Computed values

According to Boltzmann equation in r2SCAN, RbNaO (rubidium sodium oxide) (P4/nmm) has a fraction of the phonon thermal conductivity carried by interband tunneling at room temperature (r2SCAN BTE) of 11.47 %, a r2SCAN+rVV10 anisotropy ratio (max/min) of the lattice thermal conductivity at room temperature of 2.13, a smallest principal value of the lattice thermal conductivity tensor at room temperature from r²SCAN with van der Waals interactions of 1.12 W m⁻¹ K⁻¹, a mean fractional phonon linewidth ⟨Γ/ω⟩ at room temperature from vdW-corrected r²SCAN of 4.8 % and a ⟨κ_latt⟩ at room temperature (r2SCAN, plus dispersion for layers and chains) of 1.97 W m⁻¹ K⁻¹.

According to Boltzmann equation in r2SCAN+rVV10, Sn3Te4 (tin telluride) (R-3m) has a fraction of the phonon thermal conductivity carried by interband tunneling at room temperature (r2SCAN BTE) of 5.00 % and a mean ratio of phonon line width to phonon frequency at room temperature (DFT-BTE, r2SCAN) of 1.90 %.

At the Boltzmann equation in r2SCAN level, ZnWN2 (zinc tungsten nitride) (P63/mmc) shows a fraction of the phonon thermal conductivity carried by interband tunneling at room temperature (r2SCAN BTE) of 1.02 %, a lattice thermal conductivity anisotropy ratio κ_max/κ_min at room temperature (BTE, r2SCAN) of 3.17, a 300 K lattice thermal conductivity (LTC) in the lowest-κ direction from r2SCAN Boltzmann transport calculations of 7.06 W m⁻¹ K⁻¹, a mean ratio of phonon line width to phonon frequency at room temperature (DFT-BTE, r2SCAN) of 1.25 %, an orientation-averaged phonon thermal conductivity at room temperature from r²SCAN Boltzmann transport calculations of 17.26 W m⁻¹ K⁻¹ and a mean phonon thermal conductivity κ_ph at room temperature and 50 nm grain size calculated with the r2SCAN functional of 11.5 W m⁻¹ K⁻¹.

According to Boltzmann equation in r2SCAN+rVV10, GeTe2 (I-42d) has a fraction of the phonon thermal conductivity carried by interband tunneling at room temperature (r2SCAN BTE) of 4.67 %, a lattice thermal conductivity anisotropy ratio κ_max/κ_min at room temperature (BTE, r2SCAN) of 1.69, a 300 K lattice thermal conductivity (LTC) in the lowest-κ direction from r2SCAN Boltzmann transport calculations of 1.04 W m⁻¹ K⁻¹, a mean ratio of phonon line width to phonon frequency at room temperature (DFT-BTE, r2SCAN) of 1.59 %, an orientation-averaged phonon thermal conductivity at room temperature from r²SCAN Boltzmann transport calculations of 1.29 W m⁻¹ K⁻¹ and a mean phonon thermal conductivity κ_ph at room temperature and 20 nm grain size calculated using r2SCAN with van der Waals corrections of 0.740 W m⁻¹ K⁻¹.

According to Boltzmann equation in r2SCAN, ZnGeAsP (I212121) has a fraction of the phonon thermal conductivity carried by interband tunneling at room temperature (r2SCAN BTE) of 0.43 %, a lattice thermal conductivity anisotropy ratio κ_max/κ_min at room temperature (BTE, r2SCAN) of 1.05, a 300 K lattice thermal conductivity (LTC) in the lowest-κ direction from r2SCAN Boltzmann transport calculations of 22.05 W m⁻¹ K⁻¹, a mean ratio of phonon line width to phonon frequency at room temperature (DFT-BTE, r2SCAN) of 0.74 %, an orientation-averaged phonon thermal conductivity at room temperature from r²SCAN Boltzmann transport calculations of 22.42 W m⁻¹ K⁻¹ and a mean phonon thermal conductivity κ_ph at room temperature and 20 nm grain size calculated with the r2SCAN functional of 3.47 W m⁻¹ K⁻¹.

In the lab, BaGa2GeSe6 (R3) shows a thermal conductivity of 0.63 W/(m K) (in the basal plane, 298 K). At the Boltzmann equation in r2SCAN level, BGGSe (BaGa2GeSe6) (P1) shows a fraction of the phonon thermal conductivity carried by interband tunneling at room temperature (r2SCAN BTE) of 18.82 %, a lattice thermal conductivity anisotropy ratio κ_max/κ_min at room temperature (BTE, r2SCAN) of 1.24, a 300 K lattice thermal conductivity (LTC) in the lowest-κ direction from r2SCAN Boltzmann transport calculations of 0.57 W m⁻¹ K⁻¹, a mean fractional phonon linewidth ⟨Γ/ω⟩ at room temperature from r²SCAN of 3.0 % and a κ_l,avg at room temperature (r²SCAN) of 0.626 W m⁻¹ K⁻¹.

According to Boltzmann equation in r2SCAN, Y4Ga4O11 (yttrium gallium oxide) (P1) has a fraction of the phonon thermal conductivity carried by interband tunneling at room temperature (r2SCAN BTE) of 23.64 %, a lattice thermal conductivity anisotropy ratio κ_max/κ_min at room temperature (BTE, r2SCAN) of 1.22, a 300 K lattice thermal conductivity (LTC) in the lowest-κ direction from r2SCAN Boltzmann transport calculations of 2.86 W m⁻¹ K⁻¹, a mean ratio of phonon line width to phonon frequency at room temperature (DFT-BTE, r2SCAN) of 3.31 % and an orientation-averaged phonon thermal conductivity at room temperature from r²SCAN Boltzmann transport calculations of 3.11 W m⁻¹ K⁻¹.

At the Boltzmann equation in r2SCAN level, AgCuInGaTe4 (I-4) shows a fraction of the phonon thermal conductivity carried by interband tunneling at room temperature (r2SCAN BTE) of 2.30 %, a lattice thermal conductivity anisotropy ratio κ_max/κ_min at room temperature (BTE, r2SCAN) of 1.08, a 300 K lattice thermal conductivity (LTC) in the lowest-κ direction from r2SCAN Boltzmann transport calculations of 3.45 W m⁻¹ K⁻¹, a mean ratio of phonon line width to phonon frequency at room temperature (DFT-BTE, r2SCAN) of 2.06 % and a κ_l,avg at room temperature (r²SCAN) of 3.64 W m⁻¹ K⁻¹.